Simulation summary

Q: What does r2SCAN+rVV10 give for ZrSiO<sub>4</sub>(100) with an Ir(111) overlayer?
A: The interfacial distance is 2.00 angstrom.

Task: estimate the r2SCAN+U result for monoclinic Mo(S<sub>2</sub>O<sub>5</sub>)(SO<sub>4</sub>) [#9].
Answer: E<sub>hull</sub> 66 meV/atom and ρ<sub>calc</sub> 2.88 g/cm³

Q: What does DFT (r2SCAN) give for monoclinic Ba<sub>2</sub>Pd<sub>6</sub>GaBi [#12]?
A: The cell volume per atom is 23.6 Å^3/atom.

Task: estimate the DFT (r2SCAN) result for tetragonal Ca<sub>8</sub>PdAu<sub>5</sub> [#82].
Answer: rigidity modulus 14.2 GPa, E 38.4 GPa, Poisson's coefficient ν 0.35, ρ<sub>calc</sub> 6.39 g/cm³, incompressibility K 44.1 GPa and Ranganathan–Ostoja-Starzewski anisotropy index 1.6

Task: estimate the DFT-PBEsol result for tetragonal Ba<sub>2</sub>MnZn<sub>2</sub>As<sub>2</sub>O<sub>2</sub> [#139] (collinear AFM, moments changing sign from one (001) plane to the next).
Answer: cell volume per atom 18.5 Å^3/atom

Q: What does rVV10 give for triclinic C<sub>28</sub>H<sub>15</sub>N<sub>5</sub> [#2] (under 1.5 GPa)?
A: The cell volume per atom is 9.4 Å^3/atom.
When C28H15N5 (P-1) at ambient pressure is measured, the volume is 10.91 Å³/atom (293 K, diffraction).

Task: estimate the r2SCAN+U result for BiCoPdO6 [P-31c].
Answer: absorption cross section per unit volume of a small sphere in water from 400 to 700 nm 11 μm²/μm³ and absorption cross section per unit volume of a small sphere in water from 700 to 1350 nm 6.6 μm²/μm³

Task: estimate the r2SCAN+rVV10 result for Na3SmBr6 [R-3] (at 300 K).
Answer: lattice thermal conductivity 0.61 W m-1 K-1, isotopically pure κ<sub>ph</sub> 0.61 W m-1 K-1, κ<sub>lat</sub> (grain size 100 nm) 0.53 W m-1 K-1, thermal diffusivity of the lattice 0.47 mm²/s, constant-volume heat capacity 1.30 MJ/(m³ K) and heat-capacity-weighted mean anharmonic linewidth relative to frequency (%) 7.8